DFT results

| formula | symmetry | case | theory | remark | magnetization M [μB/atom] | measured |
|---|---|---|---|---|---|---|
| tetragonal NpSn3 | No. 123 | (100) in-plane biaxial strain of +0.5% | PBEsol+SOC | - | 0.00 | - |
| Mn2CrGeS6 | R3 | +4.5% uniaxial strain along [0001] | GGA-PBEsol | - | 0.61 | - |
| monoclinic Cr2SiOSe4 | No. 4 | - | r²SCAN+rVV10 | the magnetic order is undecided | 0.75 | - |
| orthorhombic C2N2SeS2 | No. 62 | - | r²SCAN+rVV10 | - | 0.00 | - |
| MnZn3Te2Se2 | Cmm2 | - | GGA-PBEsol | not the ground state | 0.62 | - |
| trigonal LaMg2VN4 | No. 152 | - | r²SCAN | - | 0.00 | - |
| rhombohedral GeCrTe3 | No. 148 | - | HSE | - | 0.60 | net moment = 0.6 μB/atom (roughly, at 2 K, by SQUID magnetometry, on a single crystal) |
| orthorhombic Sc2NiS | No. 63 | - | r²SCAN+rVV10 | - | 0.00 | - |